| Formula | Space group | System | Theory | Volume [Å³/atom] | measured |
|---|---|---|---|---|---|
| calcium aluminum silicide (Ca₂AlSi₃) | Imm2 | - | r2SCAN | 21.0 | - |
| scandium iridium silicide (Sc₂IrSi₃) | Cm | - | r2SCAN | 16.2 | - |
| AgCu₄(PO₄)₃ | C2/c | - | r2SCAN | 11.3 | - |
| Ti3AuAl2 | P4/mmm | - | EAM (force field) | 17.7 | - |
| Ba2CaWO6 | I4/m | - | r2SCAN | 14.8 | volume = 14.76 Å³/atom (diffraction) |
| potassium palladium oxide (K₄PdO₄) | I4/m | - | r2SCAN | 18.1 | - |
| intermetallic ScAgAl | P6̄m2 | - | vdW-DF3-opt1 | 18.3 | - |
| K₅NaO₂Po | P4/mmm | - | PET-MAD-S 1.6 (machine-learned potential) | 31.5 | - |
| intermetallic Ti₂VNi | P4/mmm | - | r2SCAN | 14.1 | - |
| strontium scandium oxide (Sr₃Sc₂O₆) | I4/mmm | - | PBEsol | 14.8 | - |
| calcium palladium germanide (CaPdGe) | Imm2 | - | r2SCAN | 19.8 | - |
| BiCmS₃ | Pnma | - | r2SCAN | 24.3 | - |
| potassium lithium gallium oxide (K₂Li₃GaO₄) | P2₁/c | - | r2SCAN | 12.2 | - |
| MnIn | P6/mmm | -2% uniaxial strain along [11-20] | HSE06 | 22.5 | - |
| potassium lead oxide (KPbO₃) | Pm3̄m | - | r²SCAN+rVV10 | 15.3 | - |
| tin arsenide (Sn₄As₃) | R3̄m | - | HSEsol | 24.7 | volume = 24.76 Å³/atom (diffraction) |